First-principles data

According to DFT-r2SCAN, trigonal AlBN₂ [P3m1, #156] (biaxially strained by +1.5% in the (0001) plane) has an atomic volume of 8 Å^3/atom.

At the DFT-r2SCAN level, tetragonal PdNiAs [P4/nmm, #129] shows an atomic volume of 14 Å^3/atom.

According to r²SCAN+rVV10, hexagonal Ni₂BiSe₂ [P6₃/mmc, #194] has an atomic volume of 19 Å^3/atom.

According to rev-vdW-DF2, trigonal Hf₂STe₃ [P3̄m1, #164] has an atomic volume of 28 Å^3/atom.

According to r²SCAN+rVV10, Sr2PaScSb4 [P2/m] has an atomic volume of 32 Å^3/atom.

According to DFT-r2SCAN, tetragonal Ga₂ZnPtSr [I4̄m2, #119] has an atomic volume of 20 Å^3/atom.

At the PET-OMat-S (machine-learned potential) level, TiS [P-6m2] shows an atomic volume of 15 Å^3/atom. When TiS (R-3m) is measured, the volume is 14.86 Å³/atom (diffraction).

According to DFT-PBEsol, monoclinic Mn₅S₄Se [Cm, #8] (remark: not the ground state) has an atomic volume of 21 Å^3/atom.

At the DFT-PBEsol level, monoclinic Cu₄PtNiLa₂ [Pm, #6] (1/1 superlattice) shows an atomic volume of 18 Å^3/atom.

At the DFT-r2SCAN level, orthorhombic In₂Rh₅As [Pbam, #55] shows an atomic volume of 15 Å^3/atom.

At the DFT-r2SCAN level, rhombohedral Ag₃Fe₃O₄ [R3̄m, #166] (remark: not the ground state) shows an atomic volume of 16 Å^3/atom.

According to MACE-MPA-0 (machine-learned potential), BaCa2LaIr [P4/mmm] has an atomic volume of 38 Å^3/atom.

At the DFT-r2SCAN level, In3Au6Bi2Sb [P1] shows an atomic volume of 23 Å^3/atom.

According to DFT-r2SCAN, orthorhombic SnRu₃Nb₂ [Cmmm, #65] has an atomic volume of 16 Å^3/atom.

At the DFT-HSE06 level, In2SnTeO8 [Cmmm] (at 2 GPa) shows an atomic volume of 12 Å^3/atom.

According to DFT-HSE06, antifluorite Li2Te [Fm-3m] has an atomic volume of 23 Å^3/atom. When it is measured, the volume is 22.93 Å³/atom (diffraction).

According to HISS+SOC, trigonal Au₃Mg₂Sb [P3̄m1, #164] has an atomic volume of 19 Å^3/atom.

At the DFT-r2SCAN level, orthorhombic InZn₂CdSr [Imm2, #44] shows an atomic volume of 24 Å^3/atom.

According to r²SCAN+rVV10, rhombohedral MoCa₃O₆ [R3̄, #148] has an atomic volume of 14 Å^3/atom.

According to DFT-r2SCAN, La2MgIn [P4/mmm] has an atomic volume of 31 Å^3/atom.

At the DFT (LDA) level, tetragonal Cd₄SSe₂Te [P4̄m2, #115] shows an atomic volume of 28 Å^3/atom.

According to HSE12, orthorhombic Zn₄CoMn [Immm, #71] has an atomic volume of 14 Å^3/atom.

According to DFT-r2SCAN, monoclinic ReBa₂NaN₄ [P2₁/m, #11] has an atomic volume of 18 Å^3/atom.

At the DFT-r2SCAN level, pre-perovskite PTO shows an atomic volume of 15 Å^3/atom. Experimentally, PbTiO3 (I4/m) has a volume of 14.65 Å³/atom (293 K, diffraction).